Simulation summary

Ni2MnCu (C2/c, #15) / PET-OMat-S (machine-learned potential) (remark: not the ground state) / formation energy per atom: 0.0 eV/atom
aragonite-type strontium carbonate / r2SCAN+rVV10 / formation energy per atom: -2.5 eV/atom; vs experiment: formation enthalpy -1220.1 kJ/mol (298 K)
Cs2LiTaSe4 (Fddd, #70) / r2SCAN+rVV10 / formation energy per atom: -1.3 eV/atom
CaAs (P63/mmc), started as wurtzite / r2SCAN+D3(BJ) (remark: doubtful: it includes the strain energy of another functional's geometry) / formation energy per atom: -0.7 eV/atom
ordered GeSe0.75Te0.25 (Cmmm, #65) / r2SCAN / formation energy per atom: -0.1 eV/atom
CrPu(BO3)2 (R-3, #148) / r2SCAN+U / formation energy per atom: -2.9 eV/atom
Cd3Al3SbAs2Se3 (Cm, #8) / r2SCAN / formation energy per atom: -0.6 eV/atom
Nd3CuGeSe7 (P63, #173) / r2SCAN+rVV10 / formation energy per atom: -1.6 eV/atom
ordered ZnSb1.5As0.5 (P41, #76) / r2SCAN / formation energy per atom: -0.1 eV/atom
CuAlTe2 (I-42d) / PBEsol / formation energy per atom: -0.3 eV/atom
Ta2Ag9Ni (I4/mmm), I4/mmm order with 67% unlike pairs / r2SCAN / formation energy per atom: 0.5 eV/atom
Ca4AlGe3 (Pmm2, #25) / r2SCAN / formation energy per atom: -0.7 eV/atom
CoNi3Si4 (Pmc21, #26) / PET-OMat-S (machine-learned potential) / formation energy per atom: -0.5 eV/atom
SrPd3In3 (P63/m, #176) / r2SCAN / formation energy per atom: -0.6 eV/atom
CuTaO3 (C2/m, #12) / r2SCAN / formation energy per atom: -2.3 eV/atom
Co3Fe4(PO4)6 (P-1, #2) / r2SCAN+U / formation energy per atom: -2.2 eV/atom
TlAgSe (P-6m2, #187) / r2SCAN+rVV10 / formation energy per atom: -0.3 eV/atom; vs experiment: TlAgSe (Pnma): formation enthalpy -74.3 kJ/mol (298 K, EMF)
InSbTe3 (R3m, #160) / r2SCANh / formation energy per atom: -0.3 eV/atom
BaMg2In2 (I4/mmm, #139) / PBEsol / formation energy per atom: -0.3 eV/atom
Cu4LiAl (C2/m) / PBEsol / formation energy per atom: -0.1 eV/atom
YRu12B6 (R-3m, #166) / PBEsol / formation energy per atom: -0.2 eV/atom
MnIn2Br4 (Fddd, #70) / r2SCAN+U+rVV10 / formation energy per atom: -0.9 eV/atom
CdScInCl6 (P312) / r2SCAN+rVV10 / formation energy per atom: -1.8 eV/atom
CaRhMnSi2 (I-4m2) / r2SCAN+rVV10 / formation energy per atom: -0.8 eV/atom